DFT results

Q: What does DFT-PBEsol give for ScAlN2 [P-4m2] (+2% biaxial strain in the (001) plane)?
A: The elastic constant C33 is 185.3 GPa, the elastic constant C44 is 78.84 GPa, the total energy per atom referenced to zero strain is 4.835 meV/atom, the mean in-plane stress σ∥ (positive = tensile) is 3.068 GPa, the Poisson's ratio (Voigt–Reuss–Hill average) is 0.338 and the speed of sound (longitudinal, polycrystalline) is 8.459 km s⁻¹.

Task: estimate the DFT-PBEsol result for Ti3NbN4 [P4/mmm].
Answer: lowest zone-centre optic mode frequency (negative when imaginary) 152.4 cm-1

Task: estimate the DFT-r2SCAN result for potassium lithium phosphide (KLi2P2) [I4/mmm, tetragonal].
Answer: volume per atom 19.5 Å³ per atom

Task: estimate the r²SCAN+rVV10 result for cesium oxide (Cs2O) [Pnnm, orthorhombic].
Answer: heat of formation -1.14 eV per atom
As measured, Cs2O (R-3m) has a formation enthalpy of -345.9 kJ/mol (298 K, thermochemical tables).

Task: estimate the r²SCAN+rVV10 result for lithium holmium fluoride (LiHoF4) [I4_1/a, tetragonal] (remark: 4f moments left out).
Answer: magnetic moment per atom 0.00 μB per atom
When LiHoF4 (I41/a) is measured, the saturation moment per atom is 1.16 μB (scheelite, 4.2 K).

Task: estimate the DFT-r2SCAN result for copper zinc indium fluoride (CuZnInF6) [R3, rhombohedral].
Answer: volume per atom 13.2 Å³ per atom

Task: estimate the DFT-r2SCAN result for iron nickel germanide (Fe4Ni5Ge3) [I-4m2, tetragonal].
Answer: bulk modulus B 188 GPa

Task: estimate the DFT-PBE result for tungsten platinum germanide (WPtGe2) [Fm-3m, cubic] (remark: without LO-TO splitting).
Answer: maximum zone-center phonon frequency (no LO-TO splitting) 187 cm-1

Task: estimate the DFT-r2SCAN result for MgCaGeO4 [Pnma, orthorhombic].
Answer: high-frequency dielectric constant 2.98

Task: estimate the DFT-r2SCAN result for the Zr-Nb-Zn compound Zr4NbZn3 [Im-3m, cubic].
Answer: density 7.19 g cm⁻³, decomposition energy (negative if stable) 41 meV/atom, E_coh per atom 4.40 eV per atom and N(EF) 1.09 per eV per atom

Task: estimate the DFT-PBE result for Nb13Sb3 [Fm-3].
Answer: volume per atom 18.6 Å³ per atom

Task: estimate the PBE+SOC result for B1 KBr.
Answer: orientationally averaged effective hole mass (harmonic average) 1.254 m_0

Task: estimate the HSE06+D3 result for MgCaP2Se6 [R3, rhombohedral].
Answer: magnetic moment per atom 0.00 μB per atom

Task: estimate the DFT-r2SCAN result for Ga3NaP2S2 [P-4m2, tetragonal].
Answer: density 3.40 g cm⁻³, decomposition energy (negative if stable) 36 meV/atom and E_coh per atom 3.58 eV per atom

Task: estimate the DFT-r2SCAN result for antiperovskite SnLa3N.
Answer: magnetic moment per atom 0.00 μB per atom

Q: What does BLYP give for Nb2Mo3 [R-3m]?
A: The calculated band gap is 0.00 eV.

Q: What does r²SCAN+rVV10 give for BaLaSb [I4/mmm]?
A: The heat of formation is -1.09 eV per atom.

Task: estimate the DFT-PBEsol result for GaBAs2 [I-42d, tetragonal].
Answer: density 5.432 g cm⁻³, ⟨dNN⟩ 2.183 angstrom, unit-cell parameter a 5.262 angstrom, unit cell dimension c 10.18 angstrom and mean distance between the boron site and the 4 closest atoms 2.102 angstrom

Task: estimate the r²SCAN+rVV10, for the best-conducting or the mean polarisation result for BaLiPo3 [Cmcm, orthorhombic].
Answer: lowest plasmon energy for the most conductive or the average polarisation 2.69 eV

Q: What does r²SCAN+rVV10 give for gallium iodide (Ga2I3) [P2_1/c, monoclinic]?
A: The volume per atom is 36.7 Å³ per atom.
Experiment gives it a volume of 37.40 Å³/atom (diffraction).

Task: estimate the DFT-PBEsol result for theta-TaN [P-6m2] (+4.5% uniaxial strain along [0001]).
Answer: near-Fermi-level density of states (DOS, window half-width ≈ 0.2 eV) 0.033 states/eV per atom, total energy per atom referenced to zero strain 49.64 meV/atom and σ (uniaxial, tension positive) 32.40 GPa

Q: What does DFT-r2SCAN give for the (01-11) surface of lanthanum aluminum silicide (LaAl2Si2) [P-3m1, trigonal]?
A: The surface energy γ is 0.79 J/m^2.

Q: What does DFT (LDA) give for rubidium potassium tin fluoride (RbKSn2F6) [R3, rhombohedral]?
A: The magnetic moment per atom is 0.00 μB per atom.

Task: estimate the DFT-PBEsol result for In3N2P [P3m1, trigonal].
Answer: near-Fermi-level density of states (DOS, window half-width ≈ 0.2 eV) 0.118 states/eV per atom, ρ × λ (directional average) 66.38 10⁻¹⁶ Ω m² and product of resistivity and electron mean free path in the ab plane 53.88 10⁻¹⁶ Ω m²

Task: estimate the DFT-PBE result for ThCr2Si2-type Zn2BaP2.
Answer: density 5.09 g cm⁻³, decomposition energy (negative if stable) 31 meV/atom, E_coh per atom 2.90 eV per atom and N(EF) 0.02 per eV per atom

Task: estimate the DFT-PBE result for a 2D sheet of titanium zirconium selenide (Ti2ZrSe6).
Answer: calculated band gap 0.00 eV

Task: estimate the DFT-r2SCAN result for the Ta-Ir compound TaIr7 [P4/mmm, tetragonal].
Answer: density 21.77 g cm⁻³, E_coh per atom 7.53 eV per atom and N(EF) 0.78 per eV per atom

Task: estimate the optB88-vdW result for tantalum zirconium carbide (Ta2ZrC3) [I4/mmm, tetragonal].
Answer: volume per atom 11.8 Å³ per atom

Task: estimate the r²SCAN+rVV10 with independent particles and HSE06's gap, at long wavelengths result for W2PSe4Cl3 [R3].
Answer: IPA birefringence Δn(0) in the static limit 0.536 and independent-particle refractive index in the long-wavelength limit 2.71

Task: estimate the DFT-r2SCAN result for titanium tin boride (Ti2SnB2) [P-6m2, hexagonal].
Answer: density 6.13 g cm⁻³, decomposition energy (negative if stable) 2 meV/atom, E_coh per atom 5.82 eV per atom and N(EF) 0.28 per eV per atom

Q: What does DFT-r2SCAN give for a neutral vacancy on the N sublattice in Sr4LiB3N6 [Im-3m, cubic] (N-rich growth conditions)?
A: The E_f is 3.74 eV.

Q: What does DFT-r2SCAN give for Cd4RbS4Br [P3m1, trigonal]?
A: The density is 4.47 g cm⁻³, the decomposition energy (negative if stable) is 64 meV/atom and the E_coh per atom is 2.79 eV per atom.